Simulation summary

mitrofanovite Pt3Te4 (R-3m)
functional: vdW-DF-cx
net magnetization: 0.00 μB per atom

germanane (GeH) (P-3m1, no. 164), 2D sheet, 3-layer
functional: rev-vdW-DF2
cleaving energy: 0.17 J/m²

Na2Te (Fm-3m)
functional: GW (G0W0@PBE)
calculated E_g^dir: 3.507 eV

Ba3 Ir1 Ni1 (R3m, no. 160)
functional: r²SCAN+rVV10
net magnetization: 0.19 μB per atom

MnPoBr6 (Fdd2)
functional: r²SCAN+U+rVV10
V/N: 31.9 Å³/atom

Te1 Zn1, under biaxial strain of +1.6% in the (001) plane
functional: DFT-r2SCAN
V/N: 29.0 Å³/atom
expt.: unstrained Te1 Zn1 (F-43m): volume = 28.22 Å³/atom (diffraction)

SnSi3 (R3m)
functional: DFT-PBEsol
V/N: 23.3 Å³/atom

N2 Sr1 Ti1 (P4/nmm, no. 129)
functional: r²SCAN+rVV10
calculated density: 4.72 g/cm³
energy relative to the most stable decomposition products: -133 meV/atom
cohesive energy: 5.79 eV per atom

Be1 Cu1 F6 Tl2 (P-1, no. 2)
functional: DFT-r2SCAN
maximum on-site magnetic moment: 0.76 μ_B
net magnetization: 0.08 T
energy of the lowest non-ferromagnetic order relative to the ferromagnetic state: 0.0 meV per magnetic atom

Ge2 Ta1 Ti1 (P4/mmm, no. 123)
functional: DFT-r2SCAN
directionally averaged resistivity–mean free path product: 12.72 10⁻¹⁶ Ω m²
basal-plane ρλ: 13.12 10⁻¹⁶ Ω m²
product of resistivity and electron mean free path along the c direction: 11.98 10⁻¹⁶ Ω m²
Poisson's ratio (Voigt–Reuss–Hill average): 0.307
longitudinal sound velocity v_l (polycrystalline): 5.035 km s⁻¹
polycrystalline shear wave velocity: 2.656 km s⁻¹

Ba1 Ge1 Ru1 (P4/nmm, no. 129)
functional: DFT-PBE
V/N: 28.0 Å³/atom

Br2 Cd2 Se1 (P-3m1, no. 164)
functional: HSE06+D3
calculated band gap: 1.51 eV